Computed values

As2CuTi [P4/nmm] by r²SCAN => width of hyperbolic range 0.00 eV, mean interband ε2 from 800 to 2500 nm 33
hcp Cu [P63/mmc] by PBEsol => volume 11.5 Å³ per atom; vs experimental value: Cu (Fm-3m): volume = 11.79 Å³/atom (293 K, diffraction)
Hf2S3Se3Ti [R3] by rVV10 (remark: doubtful: the gap is so narrow that the bands may be inverted) => electron effective mass 0.65 electron masses
Ir9VW2 [P4/mmm] by r²SCAN => site moments (V) 1.06 μB, site moments (W) 0.07 μB